First-principles data

When PdIn [Pm-3m, no. 221] is calculated with r2SCAN, the density of states within about 0.2 eV of the Fermi level is 0.303 states/eV per atom, the mean Fermi velocity is 11.36 10⁵ m/s, the Drude plasma energy (mean over directions) is 8.112 eV and the resistivity times mean free path, ρλ (mean over directions) is 8.938 10⁻¹⁶ Ω m².
When B2 ScCd is calculated with LDA, the density of states within about 0.2 eV of the Fermi level is 1.079 states/eV per atom, the mean Fermi velocity is 3.203 10⁵ m/s, the shear modulus (Hill average) is 36.50 GPa, the Young's modulus (Hill average) is 95.75 GPa, the elastic constant C11 is 103.9 GPa and the elastic constant C12 is 75.14 GPa.
We ran revTPSS on heazlewoodite (Ni3S2) and found that its density of states within about 0.2 eV of the Fermi level is 0.386 states/eV per atom.
When TiAlN2 [P-4m2, no. 115] is calculated with r2SCAN, the density of states within about 0.2 eV of the Fermi level is 0.519 states/eV per atom and the mean Fermi velocity is 3.289 10⁵ m/s.
We ran r2SCAN on the KNi2Se2(100) surface [I4/mmm, no. 139] (film 3.9 angstroms in thickness) and found that its density of states within about 0.2 eV of the Fermi level is 0.761 states/eV per atom.
When HgInO2 [P63/mmc, no. 194] is calculated with PBEsol, the density of states within about 0.2 eV of the Fermi level is 0.398 states/eV per atom.
When RuAgRh2 [P3m1, no. 156] (lattice fixed to that of RuAgCu2) is calculated with revPBE, the density of states within about 0.2 eV of the Fermi level is 1.233 states/eV per atom and the mean Fermi velocity is 3.291 10⁵ m/s.
We ran optB88-vdW on RuO2 [P42/mnm] (at 3 GPa) and found that its density of states within about 0.2 eV of the Fermi level is 0.549 states/eV per atom.
When B2 AuZn [Pm-3m] is calculated with revTPSS, the density of states within about 0.2 eV of the Fermi level is 0.230 states/eV per atom.
When MoSb [P-6m2, no. 187] is calculated with PBE, the density of states within about 0.2 eV of the Fermi level is 0.529 states/eV per atom and the mean Fermi velocity is 4.868 10⁵ m/s.
When BaSi2 [P6/mmm] (+1% uniaxial strain along [1-100], other dimensions held) is calculated with PBEsol, the density of states within about 0.2 eV of the Fermi level is 0.582 states/eV per atom, the energy relative to the unstrained cell is 0.702 meV/atom and the uniaxial stress, positive in tension is 0.602 GPa.
When unstrained Ag (Fm-3m) is measured, the plasma energy is 9.12 eV (Drude model) and the plasma energy is 9.01 eV. We ran PBEsol on Ag (biaxially strained by -3% in the (001) plane) and found that its density of states within about 0.2 eV of the Fermi level is 0.260 states/eV per atom, its mean Fermi velocity is 14.22 10⁵ m/s, its Drude plasma energy (mean over directions) is 9.287 eV, its Drude plasma energy (in the basal plane) is 9.278 eV, its Drude plasma energy (along c) is 9.307 eV and its resistivity times mean free path, ρλ (mean over directions) is 8.274 10⁻¹⁶ Ω m².
We ran PBE on B2 RhY [Pm-3m] (remark: doubtful) and found that its density of states within about 0.2 eV of the Fermi level is 0.407 states/eV per atom and its mean Fermi velocity is 3.820 10⁵ m/s.
Experiment gives AgLa (Pm-3m) a C11 of 60.3 GPa (270 K, elastic constant measurement), a C12 of 43.2 GPa (270 K, elastic constant measurement) and a C44 of 20.9 GPa (270 K, elastic constant measurement). We ran r2SCAN on AgLa [Pm-3m, no. 221] and found that its density of states within about 0.2 eV of the Fermi level is 0.842 states/eV per atom, its mean Fermi velocity is 5.379 10⁵ m/s, its elastic constant C11 is 66.57 GPa, its elastic constant C12 is 49.06 GPa, its elastic constant C44 is 22.05 GPa and its Drude plasma energy (mean over directions) is 5.070 eV.
We ran PBEsol+D3(BJ) on InZnSb [P4/nmm, no. 129] and found that its density of states within about 0.2 eV of the Fermi level is 0.358 states/eV per atom.
When CdAu3 [Pm-3m] is calculated with LAK, the density of states within about 0.2 eV of the Fermi level is 0.287 states/eV per atom and the mean Fermi velocity is 13.83 10⁵ m/s.
When InSbS3 [C2/m] is calculated with PBE+D3(BJ) (remark: doubtful), the density of states within about 0.2 eV of the Fermi level is 0.174 states/eV per atom.
We ran PBEsol on the RhPt(11-20) surface [R-3m, no. 166] (film 9.5 angstroms in thickness) and found that its density of states within about 0.2 eV of the Fermi level is 1.810 states/eV per atom.
We ran PBEsol on Ta2VN3 [P-6, no. 174] (remark: doubtful) and found that its density of states within about 0.2 eV of the Fermi level is 0.186 states/eV per atom.
We ran r2SCAN on Pt3Ni2 [P-3m1] and found that its density of states within about 0.2 eV of the Fermi level is 1.743 states/eV per atom.
We ran TPSS on B2 VRu (shear strain of +1.8% between the [001] and [110] directions) and found that its density of states within about 0.2 eV of the Fermi level is 1.562 states/eV per atom, its mean Fermi velocity is 3.091 10⁵ m/s, its energy relative to the unstrained cell is 1.625 meV/atom and its shear stress is 2.096 GPa.
When antiperovskite CdCNi3 is calculated with AM05, the density of states within about 0.2 eV of the Fermi level is 0.815 states/eV per atom.
Experiment gives unstrained TiN (Fm-3m) a plasma energy of 7 eV. When TiN (uniaxially strained by +2.4% along [111], zero transverse strain) is calculated with optB88-vdW, the density of states within about 0.2 eV of the Fermi level is 0.450 states/eV per atom, the mean Fermi velocity is 6.618 10⁵ m/s, the Drude plasma energy (mean over directions) is 7.391 eV, the Drude plasma energy (in the basal plane) is 7.471 eV, the Drude plasma energy (along c) is 7.227 eV and the resistivity times mean free path, ρλ (mean over directions) is 6.178 10⁻¹⁶ Ω m².
When NaTl-type LiZn [Fd-3m] is calculated with r2SCAN, the density of states within about 0.2 eV of the Fermi level is 0.292 states/eV per atom and the mean Fermi velocity is 10.64 10⁵ m/s.
We ran PBE on TiMo2 [I4/mmm, no. 139] (lattice fixed to that of WMo2) and found that its density of states within about 0.2 eV of the Fermi level is 0.843 states/eV per atom and its mean Fermi velocity is 4.606 10⁵ m/s.
We ran rSCAN on BaZn [Pm-3m, no. 221] (lattice fixed to that of BaHg) and found that its density of states within about 0.2 eV of the Fermi level is 0.779 states/eV per atom and its mean Fermi velocity is 6.022 10⁵ m/s.
We ran r2SCAN on Cu2RhPt [I4/mmm, no. 139] (lattice fixed to that of Ru2RhPt) and found that its density of states within about 0.2 eV of the Fermi level is 1.387 states/eV per atom, its mean Fermi velocity is 2.745 10⁵ m/s, its Drude plasma energy (mean over directions) is 5.210 eV, its Drude plasma energy (in the basal plane) is 5.601 eV, its Drude plasma energy (along c) is 4.324 eV and its resistivity times mean free path, ρλ (mean over directions) is 6.803 10⁻¹⁶ Ω m².
We ran LDA (VWN) on LaMg [Pm-3m] (on the lattice of LaZn) and found that its density of states within about 0.2 eV of the Fermi level is 0.896 states/eV per atom and its mean Fermi velocity is 4.341 10⁵ m/s.
We ran PBE on B11 TiCu (biaxially strained by -2.4% in the (110) plane) and found that its density of states within about 0.2 eV of the Fermi level is 0.592 states/eV per atom, its mean Fermi velocity is 3.859 10⁵ m/s, its energy relative to the unstrained cell is 15.78 meV/atom and its mean in-plane stress, positive in tension is -7.156 GPa.
We ran MS2 on hcp Cd [P63/mmc, no. 194] and found that its density of states within about 0.2 eV of the Fermi level is 0.214 states/eV per atom and its mean Fermi velocity is 14.53 10⁵ m/s.
When AgAl [P-3m1] is calculated with PBE, the density of states within about 0.2 eV of the Fermi level is 0.301 states/eV per atom.
When AlB2-type ZrB2 (biaxially strained by -1% in the (10-10) plane) is calculated with PBE, the density of states within about 0.2 eV of the Fermi level is 0.102 states/eV per atom.